Simulation summary

We ran DFT-HSE06 on triclinic C7H7ClO4 (space group P-1, no. 2) and found that its theoretical band gap Eg is 3.62 eV.
We ran DFT-r2SCAN on Ti6CoZn5 (space group Immm) and found that its average net Bader charge per Ti atom is 1.13 e, its average net Bader charge per Co atom is -1.37 e and its average net Bader charge per Zn atom is -1.09 e.
When tetragonal PtS (space group P4_2/mmc, no. 131) is calculated with DFT (LDA), the theoretical band gap Eg is 0.56 eV. When it is measured, the optical gap is 1.4 eV (at an unstated temperature, by diffuse reflectance).
We ran rSCAN on trigonal S3Se5Sn3W (space group P3m1, no. 156) (remark: doubtful: it includes the strain energy of another functional's geometry) and found that its E_form is -0.36 eV/atom.
When Na2CuAs (space group Cmcm) is calculated with PET-MAD-S 1.6 (machine-learned potential), the V/N is 20.6 A^3/atom.
When rhombohedral Ag6F12U (space group R-3, no. 148) is calculated with DFT-r2SCAN, the V/N is 16.3 A^3/atom.
When rhombohedral In7Te10 (space group R32, no. 155) is calculated with DFT-r2SCAN, the compression modulus is 15 GPa.
We ran DFT-r2SCAN on tetragonal Cu2LuO4 (space group I4_1/a, no. 88) and found that its splitting between the top valence band and the next same-spin band is 0.84 eV.